First-principles data

Formula, Space group, Case, experiment, Theory, Remark, Result
In5Ga2Sb3As4, R3m, [0001] axis strained uniaxially by -1.2%, -, DFT-HSE06, -, strain energy per atom 1.183 meV per atom; uniaxial stress σ (positive in tension) -1.057 GPa
Sc2GaN3, Pmmn, -, -, DFT-r2SCAN, -, mean atomic volume 10.8 Å^3/atom
BaCu2GeS4, P3121, +0.8% biaxial strain in the (0001) plane, unstrained BaCu2GeS4 (P3121): band gap 2.49 eV (UV-vis diffuse reflectance), DFT-HSE06, -, computed band gap Eg 2.37 eV
Cr5Ni, Cmmm, -, -, DFT-PBEsol, doubtful, magnetic moment per atom 0.37 Bohr magnetons per atom
LaSc3Te6, P21/m, -, -, DFT-r2SCAN, -, "lattice thermal conductivity along the a axis at 300 K from the Boltzmann transport equation with r2SCAN 0.96 W m-1 K-1; κL along b at 300 K (r2SCAN, phonon BTE) 2.27 W m-1 K-1; phonon thermal conductivity along the c axis at 300 K from r2SCAN Boltzmann transport calculations 1.39 W m-1 K-1; phonon mean free path at 50% cumulative lattice thermal conductivity at 300 K (BTE, r2SCAN) 16.2 nm; isotope-pure κph at T = 300 K, averaged over directions (BTE, r2SCAN) 1.56 W m-1 K-1; 4-phonon to total scattering rate ratio for heat-carrying modes (phonon BTE, r2SCAN, 300 K) 6.3 %"
Fd-3m MgCu2(110)/Pna21 BeSiN2(010) contact, -, -, -, r2SCAN+rVV10 with HSE06 band edges, this method failed a lab check: a barrier's change between two metals on one substrate, electron barrier height 3.49 eV; hole barrier height 3.01 eV
CaI2, P-3m1, -, -, r2SCAN+rVV10, -, EFG Vzz (Ca) 0.171 ×10²¹ V/m²; EFG asymmetry parameter η at the Ca site 0.00; unsigned quadrupole coupling constant (QCC) of Ca 0.169 MHz; highest Ca NQR frequency 0.036 MHz; EFG Vzz (I) -1.86 ×10²¹ V/m²; EFG asymmetry parameter η at the I site 0.00
CsCuZrSe3, Cmcm, -, -, DFT-r2SCAN, -, ion-clamped dielectric constant (r²SCAN) 8.31